Simulation summary

formula	space group	case	experimental value	functional	calculated band gap [eV]
SnNb2O6 (tin niobate)	C2/c	single point on the r2SCAN geometry	optical gap 2.33 eV (roughly, with about 2.45 eV in most powders from a flux, at an unstated temperature, by diffuse reflectance)	LC-ωPBE	7.26